Simulation summary

Task: estimate the HSE06 result for LiSc(CO3)2 in R-3, No. 148.
Answer: formation energy -2.19 eV per atom

Task: estimate the r2SCAN+rVV10 result for Ag3NbTe4 in P-43m, No. 215.
Answer: formation energy -0.25 eV per atom

Q: What does r2SCAN give for Sn3Ge5 in Pm?
A: The formation energy is 0.10 eV per atom.

Task: estimate the PBE result for TaNbSi2 in P-6m2, No. 187 (remark: doubtful: it includes the strain energy of another functional's geometry).
Answer: formation energy 0.17 eV per atom

Task: estimate the PBE+U result for Tl5CrF9 in Pmc2_1, No. 26.
Answer: formation energy -2.30 eV per atom

Task: estimate the r2SCAN+U result for Ni6SiO8 in Fm-3m, No. 225.
Answer: formation energy -1.60 eV per atom

Q: What does r2SCAN+rVV10 give for Li6PdI8 in Fm-3m, No. 225?
A: The formation energy is -1.12 eV per atom.

Task: estimate the PBE result for Rb3Au3As2 in R-3m, No. 166.
Answer: formation energy -0.49 eV per atom

Task: estimate the r2SCAN result for Cu4ZnFeGe2S8 in Amm2, No. 38.
Answer: formation energy -0.52 eV per atom

Task: estimate the r2SCAN result for Cs3Ta(O2)4 in I-42m, No. 121.
Answer: formation energy -1.57 eV per atom

Task: estimate the r2SCAN result for NiBeSi in Pnma, No. 62 (nonmagnetic calculation).
Answer: formation energy -0.29 eV per atom

Q: What does HSE06 give for TlOs(PO4)2 in P-3, No. 147?
A: The formation energy is -1.73 eV per atom.

Task: estimate the r2SCAN+rVV10 result for Cs2LiGdCl6 elpasolite.
Answer: formation energy -2.51 eV per atom

Task: estimate the r2SCAN result for MnCr2O6 in P4_2/mnm, No. 136.
Answer: formation energy -2.11 eV per atom

Q: What does r2SCAN give for MnFe3As4 in P21/m?
A: The formation energy is -0.15 eV per atom.

Q: What does r2SCAN+rVV10 give for MoPo3O9 in R-3?
A: The formation energy is -1.39 eV per atom.

Q: What does PBE give for wolframite-type ZnWO4?
A: The formation energy is -1.93 eV per atom.
Experimentally, ZnWO4 (P2/c) has a formation enthalpy of -1231 kJ/mol (298 K, Kubaschewski's thermochemical tables).

Q: What does r2SCAN give for Na2HgO2 in I4/mmm?
A: The formation energy is -1.22 eV per atom.

Q: What does PET-OMAD-S (machine-learned potential) give for NbRu2Ta in Fm-3m, No. 225?
A: The formation energy is -0.23 eV per atom.

Task: estimate the WC result for InAlP2 in P3m1, No. 156.
Answer: formation energy -0.37 eV per atom

Task: estimate the r2SCAN result for NaAuTe2O8 in C2/m, No. 12.
Answer: formation energy -0.92 eV per atom

Q: What does PBE give for Au4BiPb in F-43m, No. 216 (remark: doubtful: it includes the strain energy of another functional's geometry)?
A: The formation energy is -0.07 eV per atom.

Q: What does HSE06 give for Cu2SiSe3 in Imm2, No. 44?
A: The formation energy is -0.41 eV per atom.

Q: What does r2SCAN+rVV10 give for K2Sr(SO4)2 in R-3m?
A: The formation energy is -2.29 eV per atom.

Task: estimate the r2SCAN result for Zr3Nb2Si3B in P6_3/mcm, No. 193.
Answer: formation energy -0.89 eV per atom

Task: estimate the PBEsol result for Li2AuSn in F-43m, No. 216.
Answer: formation energy -0.55 eV per atom

Task: estimate the r2SCAN result for TiReTc2 in I4/mmm, No. 139.
Answer: formation energy -0.32 eV per atom

Q: What does LDA give for Na2CuF4 in P2_1/c, No. 14 (remark: doubtful: it includes the strain energy of another functional's geometry)?
A: The formation energy is -2.36 eV per atom.

Task: estimate the PET-OMAD-S (machine-learned potential) result for CuAu-type InGaP2.
Answer: formation energy -0.28 eV per atom

Q: What does r2SCAN give for SrPtAl in Pnma, No. 62?
A: The formation energy is -0.89 eV per atom.

Q: What does SevenNet-l3i5 (machine-learned potential) give for PtCuAl4 in I422, No. 97?
A: The formation energy is -0.50 eV per atom.

Task: estimate the r2SCAN result for CaMgS2 in R-3m, No. 166.
Answer: formation energy -2.04 eV per atom